First-principles data

- Ta$_4$B$_{15}$ (P$\bar{6}$m2, No. 187): r²SCAN E$_f$ -0.4 eV/atom
- Hf2SeS3 (Cm): LDA (remark: doubtful: it includes the strain energy of another functional's geometry) E$_f$ -1.6 eV/atom
- VZnB (Cmcm): r²SCAN (remark: the magnetic order is undecided) maximum local magnetic moment 0.36 μ_B, volume magnetization μ$_{0M}$ 0.16 T, abs((N_↑ − N_↓)/(N_↑ + N_↓)) at E$_F$ 6 %, energy of the lowest non-ferromagnetic order relative to the ferromagnetic state 0.0 meV per magnetic atom
- Cu$_2$In$_3$Pb (Pmma, No. 51): a learned potential, quasi-harmonic to first order, on a structure that the potential relaxed and DFT didn't mean linear thermal expansivity at 300 K calculated with a machine-learned force field (MLFF) 19.3 ×10⁻⁶ K⁻¹, Grüneisen γ (300 K, ML potential) 1.96, thermal pressure coefficient at 300 K from a machine-learning potential 3.68 MPa/K, a-axis CTE at 300 K (MLIP) 19.5 ×10⁻⁶ K⁻¹, α$_b$ (300 K, MLIP) 18.8 ×10⁻⁶ K⁻¹, MLIP-predicted c-axis CTE at 300 K 19.6 ×10⁻⁶ K⁻¹
- LaMnCoGe2 (P4/nmm): r²SCAN maximum local magnetic moment 3.77 μ_B, volume magnetization μ$_{0M}$ 0.00 T, abs((N_↑ − N_↓)/(N_↑ + N_↓)) at E$_F$ 0.0 %, energy of the lowest non-ferromagnetic order relative to the ferromagnetic state -86 meV per magnetic atom
- Sr$_2$MgH$_6$(10$\bar{1}$0) surface (P$\bar{3}$m1, No. 164), slab thickness = 14.1 Å: PBE VBM depth below vacuum 2.8 eV
- YAuGe (Imm2): r²SCAN bulk modulus 97 GPa
- TaSiC$_2$ (R$\bar{3}$m, No. 166): PBEsol bulk resistivity at room temperature 17 μΩ-cm
- Mn$_5$FeO$_8$ (R$\bar{3}$, No. 148): r²SCAN calculated lowest direct bandgap 0.81 eV
- Si2ON2 (Pbcn): r²SCAN volume per atom 12 Å^3/atom; vs lab value: Si2ON2 (Cmc21): volume 11.70 Å³/atom (diffraction)
- O3-NaScO2 (R-3m): r2SCAN, Reuss's bound at 300 K r2SCAN Reuss-averaged bulk modulus at 300 K 103.9 GPa
- NaCuFeF$_6$ (C2/c, No. 15): PBE volume per atom 13 Å^3/atom
- Zn2VN3 (Cmc21): G0W0 from r2SCAN minimum direct band gap E$_g$ (G0W0 on r2SCAN) 2.56 eV, difference between the direct and fundamental band gaps (G0W0 from r2SCAN) 0.20 eV; vs lab value: Zn2VN3 (alloy, P63mc): band gap 2.15 eV (film, optical transmittance edge)
- Zn(OH)Br (Pna2$_1$, No. 33): DD-r2SCANH with spin-orbit coupling calculated band-gap energy 6.2 eV
- Li$_3$Au (Fm$\bar{3}$m, No. 225): r²SCAN volume per atom 15 Å^3/atom; vs lab value: volume 15.64 Å³/atom (diffraction)
- Ni$_4$As$_5$Se$_3$ (R3, No. 146): r²SCAN calculated band-gap energy 0.0 eV
- BaGaSn (P-6m2): r2SCAN, harmonic lowest zone-center optical phonon frequency from r2SCAN (imaginary modes shown as negative) 62 cm-1, highest Γ-point phonon frequency without LO-TO splitting (r2SCAN) 196 cm-1, min. cell-doubling phonon freq. (r2SCAN, imaginary as negative) 34 cm-1, most negative vibrational frequency with the r2SCAN meta-GGA (0 if all frequencies are real) 0 cm-1, highest r2SCAN phonon frequency 196 cm-1, ⟨ω$_{ph}$⟩ (r2SCAN) 103 cm-1
- FrMgF$_3$ (Pm$\bar{3}$m, No. 221): HSE06 E$_f$ -3.2 eV/atom
- LuAgF$_4$ (Cm, No. 8): HSE06 calculated band-gap energy 4.6 eV
- Li5Yb2Bi2As (I4mm): r2SCAN+rVV10 density ρ 6.96 g cm⁻³, decomposition energy ΔE$_d$ (compound minus competing phases) 43 meV/atom, electronic density of states at the Fermi level N(E$_F$) 0.08 per eV per atom
- Zr$_4$SiTe$_2$Cl$_2$ (I4/mmm, No. 139): r2SCAN+rVV10 density ρ 5.44 g cm⁻³, cohesive energy E$_c$ 5.26 eV/atom, electronic density of states at the Fermi level N(E$_F$) 0.621 per eV per atom
- Zn$_3$SiSe (P3m1, No. 156), sheet, 2-layer slab: r2SCAN+D3(BJ) cleavage energy E$_{cl}$ 0.4 J/m2
- GeO$_2$ doped to 10^15 cm⁻³ with indium, grown at 1000 °C in 10^−0.5 bar of hydrogen with the anion chemical potential a fraction 0.9 of the way from the anion-poor to the anion-rich limit, and subsequently annealed at 800 °C: VASP (PBEsol with hybrid band edges) (remark: hydrogen from H2 or its compound with the anion, whichever gives it the lower chemical potential) E$_A$ − E$_V$ 0.112 eV
- 2H-silicon carbide (P6$_3$mc, No. 186), [0001]–[11$\bar{2}$0] shear strain: +2.25%: GFN1-xTB (tight binding) conduction-band effective mass 0.55 mₑ; vs lab value: unstrained SiC (phase not stated): electron mass 0.6 m_e (mean value)
- TaTe4 (P4/mcc), -3.6% biaxial strain in the (001) plane, other dimensions held: PBEsol average of the two in-plane principal stresses (tension taken as positive) -4.966 GPa
- RbMn$_2$AlO$_6$ (P1, No. 1): HSE06 calculated lowest direct bandgap 4.22 eV
- sodium zinc antimonide (NaZnSb) (P4/nmm, No. 129), (001) in-plane biaxial strain of -2%: PBEsol energy difference ΔE with respect to the unstrained lattice 4.666 meV/atom, average of the two in-plane principal stresses (tension taken as positive) -1.703 GPa
- Ti$_2$TaGaC$_2$ (P6$_3$/mmc, No. 194): r²SCAN density ρ 8.01 g cm⁻³, decomposition energy ΔE$_d$ (compound minus competing phases) -29 meV/atom, electronic density of states at the Fermi level N(E$_F$) 0.34 per eV per atom
- NaMnB2O5 (C2/c), element: Na: r2SCAN+U mean binding energy of sodium in the compound 3.90 eV/atom, average voltage for full Na extraction 3.90 V, ΔV/V$_0$ on Na insertion (V$_0$ = volume of the Na-free host) 15.7 %, decomposition energy after full sodium extraction (negative if stable) 83 meV/atom, average voltage for complete sodium deintercalation 3.90 V
- calcium metaniobate (CaNb$_2$O$_6$) (P$\bar{3}$1m, No. 162): HSE06 E$_f$ -2.9 eV/atom; vs lab value: CaNb2O6 (Pbcn): formation enthalpy -2675.2 kJ/mol, or -3.0807 eV/atom (298 K)
- LaY2IrCl3 (P21/m): r²SCAN net magnetic moment μ 0.0 μ_B/atom
- CuF2 (P21/c): r²SCAN calculated lowest direct bandgap 1.52 eV